Calculated properties

* trigonal KCdNpCl6 (P-31c, trigonal): r2SCAN+U mean K Bader volume 22.6 Å³, mean Cd Bader volume 15.9 Å³, mean Np Bader volume 21.6 Å³, mean Cl Bader volume 35.9 Å³
* Pm-3m CoAl(110) on P63/mmc InGaO3(11-20): r2SCAN+rVV10 (remark: this method failed a lab check: work of separation) work of separation (WoS) 1.96 J/m^2
* tetragonal SrTa2O6 (strontium metatantalate) (P4/m, tetragonal): DFT-r2SCAN V/N 14 A^3/atom; vs experiment: SrTa2O6 (Pnma): volume = 13.12 Å³/atom (diffraction)
* cubic YScRhCu (F-43m, cubic): DFT-r2SCAN shear modulus 32.6 GPa, modulus of elasticity in tension 88.7 GPa, Poisson's ratio σ 0.36, ρ 6.70 g cm⁻³, bulk modulus −V(∂P/∂V) 105 GPa, universal anisotropy index (5G_V/G_R + K_V/K_R − 6) 0.08
* rhombohedral Sr2BiI (R-3m, rhombohedral): r2SCAN+rVV10 formation energy per atom -1.5 eV atom⁻¹
* tetragonal SrCu2GeS4 (I-42m, tetragonal): PBEsol+D3 theoretical energy band gap 0.8 eV; vs experiment: SrCu2GeS4 (trigonal): band gap = 2.8 eV
* tetragonal BaCdPt (P4/nmm, tetragonal): DFT-PBEsol G_Hill 18.70 GPa, Young's modulus E in the Hill approximation 49.90 GPa, C11 73.64 GPa, C12 30.94 GPa, C13 43.61 GPa, C33 69.56 GPa
* tetragonal FeIr2Rh (I-4m2, tetragonal): HISS lowest Γ-point phonon frequency excluding acoustic modes (imaginary reported as negative) 139.2 cm^-1
* monoclinic C14H13NO7 (P2_1, monoclinic): r2SCAN + SOC valence-band spin splitting Δ_v 0.00 meV, magnitude of the conduction-band spin splitting 0.00 meV
* Y2SSe2 (R3m): vdW-DF2 K_0 29 GPa
* tetragonal SrZnGaGe2 (I-4m2, tetragonal): DFT-r2SCAN elastic tensor component C11 83.0 GPa, elastic tensor component C12 50.7 GPa, elastic tensor component C13 43.2 GPa, elastic tensor component C33 85.3 GPa, elastic tensor component C44 36.8 GPa, elastic tensor component C66 22.3 GPa
* Ta3S2(010) grown on CdZnTe2(100) [zincblende (110)]: r2SCAN+rVV10 (remark: this method failed a lab check: work of separation) work of separation (WoS) 0.363 J/m^2
* orthorhombic HfO2 (hafnia) (Pca2_1, orthorhombic), hafnium-site chromium (Cr_Hf): r2SCAN with HSE06 band edges zero-phonon line for electron capture in charge state 0 4.14 eV, lattice relaxation energy for electron capture by the 0 charge state 1.19 eV, average vibrational quantum for electron capture by a centre of charge 0 70 meV, S (Huang–Rhys, lower bound) for e⁻ capture at q = 0 16.9, classical activation energy for non-radiative electron capture by a centre of charge 0 1.83 eV, vertical emission energy for radiative electron capture by the 0 state 2.95 eV
* tetragonal V6MoFe (P4/mmm, tetragonal): PET-OMat-S (machine-learned potential) C44 30.65 GPa, polycrystalline Poisson's ratio ν (Hill average) 0.389, polycrystalline longitudinal sound velocity 6.026 km/s, v_t (polycrystal) 2.566 km/s, θ_D from the mean sound velocity 365.2 K
* cubic La3Au3Sb4 (I-43d, cubic), La 3d, reference: fcc lanthanum, in space group 225: DFT-r2SCAN initial-state contribution to the core-level shift -0.32 eV
* Sr5ZrTi4O15 (P4/mmm): DFT-r2SCAN energy above the hull (EAH) 29 meV atom⁻¹, cohesive energy of the solid 6.49 eV atom⁻¹, ρ 5.13 g cm⁻³